Compound, Space group, Theory, Remark, Result, experimental value
Ti2RhAl3, P3m1, DFT (PBEsol), -, elastic tensor component C33 270.6 GPa; elastic tensor component C44 44.59 GPa; Poisson's ratio (Hill) 0.333; v_L (polycrystal) 5.984 km s⁻¹; aggregate shear-wave velocity V_S 2.993 km s⁻¹; Debye temperature from elastic wave velocities 399.7 K, -
Sn3GeS4, Pm, r2SCAN+rVV10, -, vibrational Helmholtz free energy at 50 K 28 meV atom⁻¹; vibrational Helmholtz free energy at 100 K 23 meV atom⁻¹; vibrational Helmholtz free energy at 200 K 0.0 meV atom⁻¹; vibrational Helmholtz free energy at 298 K -34 meV atom⁻¹; vibrational Helmholtz free energy at 600 K -179 meV atom⁻¹; vibrational Helmholtz free energy at 1000 K -432 meV atom⁻¹, -
Ca2Zn4GaSi3, P-4m2, r2SCAN meta-GGA, -, bare conduction-electron plasma energy E_p 4.59 eV; smallest principal value of unscreened ħω_p 1.68 eV; energy of the lowest plasmon mode 14.07 eV; solar absorptance at zero transmittance 46 %; T_vis of a 10 nm film 21 %; bandwidth of hyperbolic dispersion 0.36 eV, -
YAgAu, Cmcm, r2SCAN meta-GGA, "metallic, and in good metals electrons carry most of the heat", κ_el at 300 K from the Wiedemann–Franz relation 34 W/mK; B/G 2.77; speed of longitudinal sound waves 3.65 km s⁻¹; shear-wave speed c_s 1.80 km s⁻¹; mean sound speed 2.02 km s⁻¹; Debye temperature (Θ_D) 218 K; minimal lattice thermal conductivity (k_min) 0.53 W/mK, -
CaAu10Zn2, Fmmm, r2SCAN meta-GGA, -, magnitude of e²qQ/h at the Zn site 12.9 MHz; position of the highest-frequency peak in the zinc NQR spectrum 3.79 MHz, -
Y2O2(O2), C2/m, r2SCAN meta-GGA, -, mean atomic volume 12.9 Å³/atom, Y2O2(O2) (P21/c): volume 17.16 Å³/atom (diffraction)
cubic Laves phase YPt2, -, r2SCAN meta-GGA, -, shear elastic modulus 80.5 GPa; modulus of elasticity in tension 210 GPa; Poisson's ratio (μ) 0.30; volumetric mass density 14.2 g/cm3; bulk modulus B 179 GPa; universal elastic anisotropy index 0.26, -
galena (lead sulfide), Fm-3m, r2SCAN+rVV10 and r2SCAN, -, scattering efficiency of the strongest Raman-active phonon 0 ×10⁻⁹ per cm per sr; Raman efficiency summed over all modes 0 ×10⁻⁹ per cm per sr; average electronic contribution to the dielectric constant 14.36, electronic permittivity 18.5 (298 K)
Ba4GeSi, P4/mmm, r2SCAN meta-GGA, -, volumetric mass density 4.21 g/cm3; formation energy with respect to competing phases 34 meV atom⁻¹; crystal binding energy relative to isolated atoms 3.29 eV per atom, -
Rb2KH3, Immm, r2SCAN+rVV10, -, 1D u_rms(Rb) at 0 K 0.058 Å; 1D u_rms(K) at 0 K 0.070 Å; 1D u_rms(H) at 0 K 0.173 Å, -
C8H20BNaO4, P21212, r2SCAN+rVV10, -, electron occupation of the 2p subshell per oxygen atom 4.8; DOS-weighted average of E − E_VBM over occupied O 2p states -2.88 eV, -
BaCeCuSe2S, Cmcm, r2SCAN+rVV10 shifted to the HSE06 gap, -, theoretical E_onset − E_g 1.04 eV; direct-transition absorption onset at α = 10 × 10⁴ cm⁻¹ 4.47 eV; optical absorption coefficient for vertical transitions at a wavelength of 589 nm 0.00 per μm; photovoltaic efficiency limit of a 0.5 μm film from direct optical transitions 6.3 %, -
Mg3Te4O11, P-1, r2SCAN meta-GGA, -, effective mass of electrons 1.10 m_e, -
Sr3IrGa, Pmmn, r2SCAN meta-GGA, -, interband imaginary permittivity ε″ at 3 eV 8.9; interband imaginary permittivity ε″ at 5 eV 2.8, -
InSiSe3, C2/m, r2SCAN+rVV10 with HSE06 band edges, -, E_C − E_F at the n-type dopability limit 0.87 eV, -
Ti4RhPd, P4/mmm, DFT (PBEsol), -, mean density of states in a window of roughly ±0.2 eV centred on E_F 0.674 states/eV per atom; Voigt–Reuss–Hill shear modulus 71.80 GPa; aggregate Young's modulus Y (VRH) 188.1 GPa; elastic tensor component C11 252.1 GPa; elastic tensor component C12 120.9 GPa; elastic tensor component C13 134.6 GPa, -